DFT results

When CdAlAsSe (R3m) is calculated with HSE06+D3, the theoretical least direct gap is 2.16 eV, the density is 4.98 g/cm³ and the energy above competing phases is 13 meV/atom.
When CuGaTeSe (I212121) is calculated with HSE06 hybrid DFT, the theoretical least direct gap is 1.23 eV. As measured, CuGaTeSe (I-42d) has a band gap of 1.5 eV (film, optical transmittance and reflectance).
When ZnMoTeO6 (P21212) is calculated with HSE06 hybrid DFT, the theoretical least direct gap is 4.33 eV.
We ran HSE06 hybrid DFT on GeSbSe (C2/m) and found that its theoretical least direct gap is 1.14 eV and its theoretical band gap with spin-orbit coupling is 0.53 eV.